DFT results

* GaZnNi2Pd2Hf2 (P-4m2, #115), 2:2 superlattice: MACE-MPA-0 (machine-learned potential) V/N 15.3 Å³ per atom
* Cr2S3Se (P3m1, #156), biaxial ε∥ = -0.5%, (0001) plane: PET-OMat-S+D3(BJ) (machine-learned potential) V/N 15.9 Å³ per atom
* Pd2NaGe2 (I4/mmm, #139): DFT-r2SCAN V/N 18.5 Å³ per atom
* NbTaSi2C4 (P3m1, #156), biaxial ε∥ = -4.5%, (10-10) plane: HSE12s V/N 11.4 Å³ per atom
* ZrTa3Si4Te4 (I4mm), -1.2% biaxial strain in the (001) plane: r2SCAN+D3(BJ) V/N 20.9 Å³ per atom
* LiHF (C2/m, #12): PBEsol+D4 V/N 8.5 Å³ per atom
* C7H10O5 (P21), at 6 GPa: PET-OMAD-S+D3(BJ) (machine-learned potential) V/N 6.9 Å³ per atom; vs experiment: C7H10O5 (P21) at ambient pressure: volume 8.64 Å³/atom (293 K, diffraction)
* HfBaAs2O8 (P-3, #147): MACE-MPA-0+D3(BJ) (machine-learned potential) V/N 15.5 Å³ per atom
* ScY5AsS5 (P1, #1): DFT-r2SCAN V/N 21.2 Å³ per atom
* CsLuZnSe3 (Cmcm): r2SCAN+rVV10 V/N 28.7 Å³ per atom
* CrCs3S3 (Cmce, #64): r2SCAN+rVV10 V/N 33.7 Å³ per atom
* Sb2Se2Te (R3m, #160): HSE06+D3 V/N 28.5 Å³ per atom; vs experiment: volume 28.79 Å³/atom (diffraction)
* Mn2CaP2 (I4/mmm, #139): DFT-PBEsol V/N 14.3 Å³ per atom
* Au2GeSTe2 (P3m1, #156): PET-OMat-S (machine-learned potential) V/N 22.8 Å³ per atom
* SnGa7Ba2 (P-4m2, #115): DFT-r2SCAN V/N 23.6 Å³ per atom
* cubic zinc fluorozirconate: DFT-r2SCAN V/N 16.3 Å³ per atom
* La8Sb2Te4SeS (C2/m, #12): DFT-PBEsol V/N 31.2 Å³ per atom
* Mn3O5 (P-1, #2): r2SCAN+U V/N 10.3 Å³ per atom
* Cu2MnSnTeSe3 (Cm): r2SCAN+rVV10 V/N 24.6 Å³ per atom
* RbNaZnO2 (C2/c): MACE-MPA-0 (machine-learned potential) V/N 16.6 Å³ per atom
* Sc3B3N (P-3m1): DFT-PBEsol V/N 11.2 Å³ per atom
* Sr2Bi2O7 (C2/m): SCAN+rVV10 V/N 19.3 Å³ per atom
* NaAg2InCl6 (R3): r2SCAN+rVV10 V/N 23.7 Å³ per atom
* Ca2Sb (I4/mmm, #139): r2SCAN+rVV10 V/N 31.2 Å³ per atom; vs experiment: Ca2Sb (I4mm): volume 30.04 Å³/atom (diffraction)
* CsRbK2O4 (C2): DFT-r2SCAN V/N 21.6 Å³ per atom
* Ba5In (P4/mmm): PET-OMat-S (machine-learned potential) V/N 56.1 Å³ per atom
* Pt2MgSi (I4/mmm, #139): DFT-PBEsol V/N 14.5 Å³ per atom
* SnAuAs (P3m1, #156): SevenNet-l3i5 (machine-learned potential) V/N 23.1 Å³ per atom
* NaMg6NiO8 (I4/mmm): r2SCAN+U V/N 9.4 Å³ per atom
* MoTaKO6 (P3, #143): DFT-r2SCAN V/N 15.6 Å³ per atom
* LaS2H (P2_1/m, #11): DFT-r2SCAN V/N 22.4 Å³ per atom
* In4C3 (R-3m), +1.5% uniaxial strain along [11-20]: PET-MAD-S 1.6 (machine-learned potential) V/N 17.1 Å³ per atom